Simulation summary

Formula & Symmetry & measured & Method & Result \\
\hline
B2 RuAl & Pm-3m & bulk modulus = 208 GPa (polycrystal, experimental column of Table 8) & DFT-LDA & bulk modulus 234 GPa \\
NaCaYSe$_3$ & Imm2 & - & r2SCAN+rVV10 & hole mass in the heaviest direction 1.26 mₑ; holes' distance to the next band at their edge 0.08 eV; electrons' least distance to the next band, among the states near their edge 1.30 eV; holes' least distance to the next band, among the states near their edge 0.00 eV \\